Computed values

HSE06 gives LiZn2ScSe4 [I-42m] a cell volume per atom of 25 Å³ per atom.
PBEsol gives V [Im-3m] (+1% biaxial strain in the (111) plane) a cell volume per atom of 13 Å³ per atom. In experiments on unstrained V (Im-3m), the volume is 13.88 Å³/atom (diffraction).